DFT results

Calculations on double perovskite InO6OsSr2 with r2SCAN and HSE06 yield a static dielectric constant of 17.3.

Calculations on H vacancy in C10H16N2O7 [P1] (site 1a at 0.67 0.71 0.48, in equilibrium with the phases into which the crystal would decompose) with r2SCAN+rVV10 with HSE06 band edges (remark: further charges may be stable) yield a formation energy with Fermi level in mid gap of 1.41 eV.

Calculations on NaNp3O12Rb4 [#229] with HSE06 hybrid DFT yield a calculated band gap of 2.91 eV.

With rev-vdW-DF2, we obtain for TiSnSe4 [P-3m1] a density of states within about 0.2 eV of the Fermi level of 0.183 states/eV per atom, a shear modulus (Hill average) of 19.41 GPa, a Young's modulus (Hill average) of 49.05 GPa, an elastic constant C11 of 106.4 GPa, an elastic constant C12 of 26.98 GPa and an elastic constant C13 of 15.70 GPa.

Measurements on InS (Pnnm) find a band gap of 1.9 eV (single crystal, 300 K, optical measurements). Calculations on InS [#58] with DFT (PBEsol) yield a calculated widest gap near the Fermi level of 1.059 eV and a calculated gap between filled and empty levels of 1.059 eV.

Calculations on Al4As3GaP2 [#119] with PET-OMat-S (machine-learned potential) yield a shear modulus (Hill average) of 42.59 GPa, a Young's modulus (Hill average) of 106.5 GPa, an elastic constant C11 of 135.5 GPa, an elastic constant C12 of 26.44 GPa, an elastic constant C13 of 51.52 GPa and an elastic constant C33 of 110.6 GPa.

With r2SCAN meta-GGA, we obtain for GaLa2 [#62] an absorption of a small sphere in water (400 to 700 nm) of 13 μm²/μm³ and an absorption of a small sphere in water (700 to 1350 nm) of 3.8 μm²/μm³.

With r2SCAN+U and HSE06, we obtain for Co3FeLa4O12 [#2] an electronic permittivity of 5.90, an ionic permittivity of 20.8, a refractive index of 2.43, a birefringence of 0.103, a reflectance below the gap of 0.174 and an electronic polarisability of 34.2 Å³ per formula unit.

With r2SCAN+rVV10, we obtain for Br6H2Np [#58] a volume of 28.0 Å³/atom.

With r2SCAN meta-GGA, we obtain for ScZr [#62] an absorption of a small sphere in water (400 to 700 nm) of 14 μm²/μm³ and an absorption of a small sphere in water (700 to 1350 nm) of 4.8 μm²/μm³.

With r2SCAN+DMFT at 600 K with a fixed double counting, we obtain for KTe2Ti [#13] (double counting: fixed, bands: r2scan, kelvin: 600) a magnetic ions' share of the states at the poorer edge of the gap by DMFT, taken as 0 if there is no gap or a wide band sets it of 0.00 %.

Calculations on BaAgIn2Ge [Imm2] with r2SCAN meta-GGA yield an interband ε2 (3 eV) of 15 and an interband ε2 (5 eV) of 5.7.

With DFT (PBEsol), we obtain for Sc4NiIn3 [P4/mmm] (spins ferromagnetic) a magnetic moment of 0.00 μB/atom.

Calculations on AgCl6LiNp [#163] with r2SCAN+U yield an energy above hull of 0.0 meV/atom and a density of 4.14 g/cm³.

With r2SCAN+rVV10, we obtain for AuBaSe3Y [#11] a volume of 27.3 Å³/atom.

With r2SCAN meta-GGA, we obtain for As7P5Ru3 [#1] a volume of 17.6 Å³/atom.

With r2SCAN meta-GGA, we obtain for AlCeGaZn2 [#44] (remark: without LO-TO splitting) a highest zone-center phonon of 274 cm-1.

Calculations on Au2DySi2 [#139] with r2SCAN meta-GGA yield a field gradient's asymmetry (Si) of 0.00.

With r2SCAN meta-GGA, we obtain for Ga3SnSr2Zn4 [#115] (-2.4% (110) biaxial strain) a density of states within about 0.2 eV of the Fermi level of 0.342 states/eV per atom, an energy relative to the unstrained cell of 8.552 meV/atom and a mean in-plane stress, positive in tension of -2.782 GPa.

With derived from AMSET without the carriers' screening of phonons (r2SCAN's bands fitted to HSE06's, with spin-orbit coupling), and from the phonons' Boltzmann equation (r2SCAN+rVV10), we obtain for Cd2HgMgS4 [#121] a peak figure of merit with electrons at 900 K for the lattice scaled from 300 K of 0.46.

Calculations on half-Heusler HfPtGe [F-43m] (+3.6% uniaxial strain along [001]) with DFT-LDA (remark: without LO-TO splitting) yield a highest zone-center phonon of 188 cm-1.

With r2SCAN+rVV10, we obtain for AlBa2GaPd2 [#72] an electrons per atom (filled shells, Ga 4p) of 2.3, a band centre from the Fermi level (filled shells, Ga 4p) of -2.95 eV, an electrons per atom (filled shells, Al 3p) of 2.2 and a band centre from the Fermi level (filled shells, Al 3p) of -3.07 eV.

Calculations on monolayer PtS2 on Nb2CS2 with r2SCAN+rVV10 yield a unrelaxed work of separation of 0.282 J/m², a spacing of 3.237 Å, a work function of the contact of 5.945 eV and a change of vacuum level on adding the sheet of -0.145 eV.

With r2SCAN meta-GGA, we obtain for SrZn2AlSn [I4mm] a states at the Fermi level per eV per atom of its element (Sr 4d) of 0.26, a states at the Fermi level per eV per atom of its element (Zn 3d) of 0.009, a states at the Fermi level per eV per atom of its element (Al 3p) of 0.34, a states at the Fermi level per eV per atom of its element (Sn 5s) of 0.018 and a states at the Fermi level per eV per atom of its element (Sn 5p) of 0.32.

With r2SCAN+U, we obtain for CsF6FeSc [#5] an energy above hull of 33 meV/atom and a density of 3.35 g/cm³.

Calculations on iridium-193 Mössbauer spectra of IrNb4Ru4 [#139] with r2SCAN meta-GGA yield an isomer shift against Ir metal (Ir) of 1.59 mm/s.

Calculations on holes in Bi4Te5Se [C2/m] with r2SCAN + spin-orbit coupling (remark: The undoped crystal's own electrons and holes change the coefficient by 10 μV/K or more up to 10²¹ per cm³ at 300 K, up to 10²¹ at 600 K and up to 10²¹ at 900 K, and the second set's often at heavier doping and lower temperature too. Those values, of which some even have their sign reversed, hang on the overlap, and on giving electrons and holes the same relaxation time. r2SCAN can close a real gap. HSE06 gives these bands no gap) yield a highest power factor over relaxation time (300 K) of 2.1 ×10¹⁰ W/(m K² s), a highest power factor over relaxation time (600 K) of 1.3 ×10¹⁰ W/(m K² s) and a highest power factor over relaxation time (900 K) of 0.0013 ×10¹⁰ W/(m K² s).

Calculations on GeV3O9 [Cc] with r2SCAN+U and HSE06 yield a largest longitudinal e of 0.14 C/m², a largest longitudinal d of 2.2 pC/N, a largest shear d of 2.7 pC/N, a size of hydrostatic d of 1.3 pC/N, a largest longitudinal g of 26.2 mV m/N and a largest thickness coupling k2 of 0.3 %.

Calculations on Na3GaF6 [P21/c] with r2SCAN meta-GGA yield an electron Frohlich coupling of 5.26, an electron polaron binding of 240 meV, an electron polaron mass of 2.6 m_e, a hole Frohlich coupling of 29.1 and a mean longitudinal polar phonon of 42 meV.

With r2SCAN meta-GGA, we obtain for the Zr-Sc pair (Zr_Al–Sc_Al) in AlN a binding energy (positive if they attract) (Sc_Al(0) + Zr_Al(+1) → Sc_Al–Zr_Al(+1)) of 0.01 eV, a binding energy (positive if they attract) (Sc_Al(0) + Zr_Al(0) → Sc_Al–Zr_Al(0)) of 0.32 eV and a binding energy (positive if they attract) (Sc_Al(0) + Zr_Al(-1) → Sc_Al–Zr_Al(-1)) of 0.77 eV.

Calculations on Br6Cs2HgPd [#139] with PBEsol+DMFT yield a largest lasting moment of a d shell in the paramagnet of 0.000 μB and a largest instantaneous moment of a d shell of 0.821 μB.

With r2SCAN+rVV10, we obtain for Br3Er [#12] an electron mass (along b) of 0.72 m_e, an electron mass (at 9° from [101]) of 0.91 m_e and an electron mass (at 11° from [10−1]) of 1.8 m_e.